Simulation summary

formula & symmetry & case & experiment & theory & result \\
\hline
ordered W$_{0.5}$Mo$_{0.5}$O$_3$ & Pm & 2D form, 2 layers & - & rev-vdW-DF2 & cleavage energy 0.3 J/m² \\
AsBeLi & P4/nmm & neutral Be vacancy, 48-atom cell & - & DFT-PBE & mean outward shift of the defect site's first shell of neighbours 0.023 Å; largest shift of a host atom 0.176 Å \\
trigonal Bi$_2$Ge$_2$Te$_5$ & - & - & formation enthalpy = -210 kJ/mol (powder, 298 K, EMF of concentration cells) & r²SCAN+D4 & energy of formation -0.1 eV per atom \\
SiC: 4H-SiC with 2 N and 1 H added, and 3 C removed, in charge state +1, structure 2debac & - & - & - & DFT (r2SCAN) & energy from the start -0.72 eV \\
gamma-CuI & F-43m & - & density = 5.67 g/cm³ (marshite), cohesive energy = 123 kcal/mol, or 2.67 eV per atom & r²SCAN+rVV10 & density 5.91 g/cm³; cohesive energy 2.96 eV/atom \\
Fe$_2$Se$_3$ (iron(III) selenide) & C2/m & - & - & DFT (r2SCAN) & density 4.45 g/cm³; cohesive energy 3.70 eV/atom \\
O$_2$PdSr & P4/mmm & - & - & hybrid DFT (HSE06) & calculated least direct gap 1.86 eV; density 6.68 g/cm³; energy above competing phases 65 meV/atom \\
W5SiB2 & I4/mcm & - & - & DFT (r2SCAN) & volume 13 Å³ per atom \\
AsCuMg & P$\bar{6}$2m & - & - & DFT (r2SCAN) & net moment 0.0 μB per atom \\
wurtzite GaAs & P63mc & - & GaAs (F-43m): cohesive energy = 3.26 eV per atom; GaAs (cubic, F-43m): density = 5.3 g/cm³ (single crystal) & r²SCAN+rVV10 & density 5.34 g/cm³; energy above competing phases 12 meV/atom; cohesive energy 3.48 eV/atom \\
marcasite-type iron diselenide & Pnnm & - & density = 7.134 g/cm³ (ferroselite, 298 K, X-ray cell volume), a = 4.789, b = 5.777, c = 3.579 Å (148 K, diffraction, on the paper's own axes) & DFT-PBEsol & density 7.435 g/cm³; mean distance to the nearest neighbour 2.330 Å; lattice constant a 4.726 Å; lattice constant b 5.694 Å; lattice constant c 3.549 Å; mean distance from the Se site to its 3 nearest neighbours 2.339 Å \\
ordered Hf$_{0.5}$Zr$_{0.5}$S$_2$ & P2/m & 2D form, 2 layers & - & PBE+D3(BJ) & cleavage energy 0.4 J/m² \\
As$_8$Nb$_3$Ru & Cm & - & - & DFT (r2SCAN) & energy of formation -0.5 eV per atom \\
Ga$_2$GeO$_6$Sr & C2/m & - & - & DFT (r2SCAN) & calculated least direct gap 4.37 eV \\
Cu$_2$GeMg & Fm$\bar{3}$m & - & - & DFT (r2SCAN) & volume 14 Å³ per atom \\
O$_6$ScSr$_2$Ta & P2$_1$/c & - & - & DFT (r2SCAN) & electronic permittivity by r2SCAN 4.29 \\